{"formula": "Y2Ti2Si3", "sg": "C2/c", "xc": "r2SCAN", "mean atomic volume [Å3/atom]": 19}
{"formula": "SmYS2I2", "sg": "Pmm2, #25", "xc": "r2SCAN+rVV10", "mean atomic volume [Å3/atom]": 35}
{"formula": "Ca2Sr2SiGe", "sg": "P-4m2, #115", "case": "under 3 GPa pressure", "xc": "HSE06", "mean atomic volume [Å3/atom]": 32}
{"formula": "TaBSe", "sg": "R-3m, #166", "xc": "r2SCAN+D3(BJ)", "mean atomic volume [Å3/atom]": 15}
{"formula": "CdGeZn2O4", "sg": "P2/m", "xc": "PBEsol", "mean atomic volume [Å3/atom]": 11}
{"formula": "Ca3Y3Ni4", "sg": "Amm2", "xc": "r2SCAN", "mean atomic volume [Å3/atom]": 23}
{"formula": "MgPb4SSe4", "sg": "I4/m, #87", "case": "under 6 GPa pressure", "xc": "PET-MAD-S 1.6 (machine-learned potential)", "mean atomic volume [Å3/atom]": 25}
{"formula": "RhAgP2O8", "sg": "C2/m, #12", "case": "+1% equibiaxial strain in (001)", "xc": "MACE-MPA-0 (machine-learned potential)", "mean atomic volume [Å3/atom]": 13}
{"formula": "In2Sn3F8", "sg": "C2/c", "xc": "r2SCAN+rVV10", "mean atomic volume [Å3/atom]": 22}
{"formula": "lanthanum diselenide (LaSe2)", "sg": "Immm, #71", "case": "+1.5% equibiaxial strain in (010)", "xc": "BLYP", "mean atomic volume [Å3/atom]": 33}
{"formula": "triuranium silicide (U3Si)", "sg": "Immm, #71", "case": "ISPIN = 1", "xc": "r2SCAN", "mean atomic volume [Å3/atom]": 19, "experimental value": "U3Si (Pm-3m): volume = 20.52 Å³/atom (diffraction)"}
{"formula": "Fe13Zn3", "sg": "Amm2", "xc": "r2SCAN", "mean atomic volume [Å3/atom]": 12}
{"formula": "Hf5Sn3S", "sg": "P6_3/mcm, #193", "xc": "r2SCAN", "mean atomic volume [Å3/atom]": 20}
{"formula": "hydrazine bisborane (H10B2N2)", "sg": "Pc, #7", "xc": "r2SCAN", "mean atomic volume [Å3/atom]": 8}
{"formula": "Tl2SrUBr8", "sg": "P-1", "xc": "r2SCAN+U", "mean atomic volume [Å3/atom]": 39}
{"formula": "CoMn5O12", "sg": "C2/m, #12", "xc": "r2SCAN+U+rVV10", "mean atomic volume [Å3/atom]": 10}
{"formula": "CdHg2ZnTe4", "sg": "P-4m2, #115", "case": "+1% equibiaxial strain in (110)", "xc": "r2SCAN+rVV10+SOC", "mean atomic volume [Å3/atom]": 33}
{"formula": "ordered HgAs0.5P1.5", "sg": "P2_1, #4", "xc": "r2SCAN+rVV10", "mean atomic volume [Å3/atom]": 24}
{"formula": "CoPt2Al4", "sg": "R-3m, #166", "xc": "HSE06", "mean atomic volume [Å3/atom]": 14}
{"formula": "K3As6P", "sg": "P4_1, #76", "xc": "r2SCAN+rVV10", "mean atomic volume [Å3/atom]": 31}
{"formula": "CsRbAgF4", "sg": "Cmcm, #63", "xc": "r2SCAN", "mean atomic volume [Å3/atom]": 20}
{"formula": "Ti3ZnIn2", "sg": "P4/mmm", "xc": "HSE06", "mean atomic volume [Å3/atom]": 18}